Calculated properties

r²SCAN predicts that orthorhombic CaCo₂CP in #63 has a color coordinate L* of 75, a redness (a*) of 3, a yellowness (b*) of -3 and a C* of 4.
In experiments on La2Cu2O5 (Pbam), the volume is 12.44 Å³/atom (10 K, diffraction). r2SCAN+U gives orthorhombic La₂Cu₂O₅ in #55 an atomic volume of 12 Å3/atom.